When monoclinic Tl2CrU2S6 (space group C2/m) is calculated with r²SCAN+rVV10, the magnetization is 0.32 T and the spin polarization at the Fermi level is 100 %.
We ran GGA-PBEsol on tetragonal Ga3BP4 (space group P-4m2) (remark: without LO-TO splitting) and found that its ω_max(Γ) is 635 cm-1.
When rhombohedral LuNiF6 (space group R-3) is calculated with PET-OMat-S (machine-learned potential), the elastic tensor component C44 is 45.38 GPa, the Poisson's ratio νH in the Hill approximation is -0.041, the polycrystalline P-wave velocity is 3.406 km/s, the polycrystalline shear wave velocity is 2.456 km/s and the Debye temperature from elastic constants is 320.2 K.
When orthorhombic Y4MgCu3 (space group Pmmm) is calculated with r²SCAN, the principal EFG component Vzz at the Mg site is -0.58 ×10²¹ V/m², the electric field gradient asymmetry η at the magnesium nucleus is 0.58, the absolute value of the nuclear quadrupole coupling constant of magnesium is 2.81 MHz and the maximum magnesium nuclear quadrupole resonance (NQR) frequency is 0.797 MHz.
When the (010) orthorhombic VO surface (space group Pmmn) is calculated with r²SCAN, the E_surf is 1.41 J m-2.
When the (001) monoclinic Co2Cu5 surface (space group C2/m) (film thickness 7.6 Å) is calculated with vdW-DF-cx, the vacuum work function is 4.28 eV.
When Pb2FeMoO6 (space group I4/m) is calculated with MACE-MPA-0 (machine-learned potential), the lowest zone-center optical phonon frequency (negative if imaginary) is -67.90 cm-1.
When LaNiZnSn2 (space group P4/nmm) is calculated with r²SCAN, the unscreened plasma frequency is 4.1 eV, the RMS Fermi speed is 0.62 ×10⁶ m/s, the Allen–Dynes logarithmically averaged phonon energy is 9.1 meV, the root-mean-square phonon energy ħω_2 weighted by electron–phonon coupling is 13 meV, the λ⟨(ħω)²⟩ is 57 meV² and the λ-weighted median phonon energy is 11 meV.
We ran r²SCAN on tetragonal ordered In0.5Al0.5P (space group P-4m2) and found that its sum of the 0 K compliance matrix elements S11 and S12 is 8.79 1/TPa, its elastic compliance constant s13 at T = 0 K is -4.60 1/TPa and its elastic compliance constant s33 at T = 0 K is 13.7 1/TPa.
We ran r²SCAN on orthorhombic V12AuSi3 (space group Pmmm) and found that its d ln M/d ln V is 12.8 and its bulk modulus is 178 GPa.
In experiments on C4H16B5NO11 (P1), the volume is 9.50 Å³/atom (120 K, diffraction). We ran r²SCAN+rVV10 on C4H16B5NO11 (space group P1) and found that its V/N is 9.0 A^3/atom.
We ran r²SCAN on NiGa in contact with AlGaN2(000-1) and found that its areal energy density of the interface is 1.77 J m-2.
We ran r²SCAN on RhPb2 in contact with Si(001) and found that its areal energy density of the interface is 0.37 J m-2.
When TaMo2Se4S2 (space group R3m) is calculated with r²SCAN+rVV10, the shear modulus is 33.7 GPa, the E is 83.3 GPa, the Poisson ratio (ν) is 0.24, the crystal density is 6.87 g/cm^3, the bulk modulus is 40.2 GPa and the universal anisotropic index is 4.6.
When Hf3Pd2Ga4 (space group C2/m) is calculated with r²SCAN, the σ_abs/V for a small spherical nanoparticle in water at λ = 400–700 nm is 14 μm²/μm³ and the σ_abs/V for a small spherical nanoparticle in water at λ = 700–1350 nm is 5.1 μm²/μm³.
We ran r²SCAN+rVV10 on monoclinic NiSbTe3 (space group C2/m) and found that its density of states at the Fermi level is 0.51 per eV per atom.